Simulation summary

| crystal | space group | system | method | result | lab value |
|---|---|---|---|---|---|
| Ag3TeI | Pmm2, no. 25 | - | r²SCAN+rVV10 | formation enthalpy 0.0 eV/atom | - |
| Sn4TeSe7 | P3m1 | - | r²SCAN+rVV10 | formation enthalpy -0.4 eV/atom | - |
| CsCu2Cl3 | Cmcm, no. 63 | - | DFT (PBE) | computed lowest direct bandgap 1.91 eV | CsCu2Cl3 (Cmcm): optical gap = 4.33 eV (film, 90 K, optical absorption) |
| ScNi | Pm-3m, no. 221 | at 12 GPa | DFT (PBEsol) | single-crystal elastic constant C44 66.63 GPa; VRH Poisson's ratio 0.338; longitudinal acoustic velocity (polycrystalline average) 6.323 km/s; transverse elastic wave velocity in the polycrystal 3.131 km/s; Debye temperature (elastic) 433.9 K | - |